r2SCAN gives NdMg2Ag (space group Fm-3m) a plasma frequency of 2.68 eV, a rms Fermi velocity of 4.01 ×10⁵ m/s and a resistivity times mean free path of 30.3 ×10⁻¹⁶ Ω m².
HSE06 with spin–orbit coupling predicts that electrons in the conduction band of CaV2O2F8 (space group C2/m, #12) (remark: The electrons are so heavy that they may hop rather than move in bands, which the calculation assumes) has a Seebeck coefficient at 900 K (doping 1e+18 per cm³) of -856 μV/K, a Seebeck coefficient at 900 K (doping 1e+19 per cm³) of -658 μV/K, a Seebeck coefficient at 900 K (doping 1e+20 per cm³) of -459 μV/K and a Seebeck coefficient at 900 K (doping 1e+21 per cm³) of -258 μV/K.
r2SCAN gives AlPO4 (space group P21, #4) (remark: signs depend on the cell's orientation) an electrons' part of the Pockels coefficient (r12) of 0.09 pm/V, an electrons' part of the Pockels coefficient (r41) of -0.14 pm/V, an electrons' part of the Pockels coefficient (r52) of -0.14 pm/V, an electrons' part of the Pockels coefficient (r63) of -0.14 pm/V, an electrons' part of the Pockels coefficient (r43) of 0.08 pm/V and an electrons' part of the Pockels coefficient (r61) of 0.09 pm/V.
r2SCAN+rVV10 predicts that Nb3SI4Cl3 (space group P3m1, #156) has a hole mass (in the ab plane) of 5.9 m_e and a hole mass (along c) of 15 m_e.
r2SCAN+rVV10 predicts that In3SnBi2 (space group C2/c, #15) has a reflectance (450 nm) of 78 %, a reflectance (550 nm) of 76 %, a reflectance (633 nm) of 76 % and a reflectance (650 nm) of 76 %.
PBEsol predicts that defect chalcopyrite CdIn2Te4 (remark: without LO-TO splitting) has a highest zone-center phonon frequency of 173 cm-1. Experiment gives CdIn2Te4 (I-42m) a highest zone-centre phonon of 169 cm⁻¹ (infrared reflectivity).
r2SCAN+rVV10 with HSE06 band edges predicts that the cubic YPtSb (110)/tetragonal CuInSe2 (110) heterojunction has a valence offset (film less substrate) of 0.903 eV and a conduction offset (film less substrate) of 0.804 eV.
r2SCAN gives Pd3Cu2Al (space group Cmmm, #65) an interband ε2 (3 eV) of 9.5 and an interband ε2 (5 eV) of 4.7.